- M'-YTaO4 in P2/c, no spin: DFT (r2SCAN) shear modulus 76 GPa, modulus of elasticity 197 GPa [observed: YTaO4 (P2/c): Young's modulus 182 GPa (film, nanoindentation)]
- SrNi2As2 in P4/nmm: DFT (r2SCAN) shear modulus 47 GPa, modulus of elasticity 122 GPa
- LaZn2Al2 in I4/mmm: DFT-PBE shear modulus 48.6 GPa, modulus of elasticity 120 GPa
- YOs3B2 in P6/mmm: DFT-PBEsol shear modulus 137 GPa, modulus of elasticity 352 GPa
- La2CoFeO6 in R-3: DFT (r2SCAN) shear modulus 76 GPa, modulus of elasticity 201 GPa
- NiCoO2 in R-3m: r2SCAN+U shear modulus 93 GPa, modulus of elasticity 242 GPa
- Rb3AuSn4 in Pmmn: r2SCAN+rVV10 shear modulus 9 GPa, modulus of elasticity 22 GPa
- Nb5Se4 in I4/m: DFT (r2SCAN) shear modulus 55 GPa, modulus of elasticity 142 GPa
- LaReN3 in R-3c: DFT (r2SCAN) shear modulus 105 GPa, modulus of elasticity 279 GPa
- Re2RhAl2 in I4/mmm, no spin: DFT (r2SCAN) shear modulus 143 GPa, modulus of elasticity 361 GPa
- Er2Al3Si2 in C2/m: DFT (r2SCAN) shear modulus 73.7 GPa, modulus of elasticity 176 GPa
- Ag2CdSe2 in P-3m1: r2SCAN+rVV10 shear modulus 16 GPa, modulus of elasticity 44.7 GPa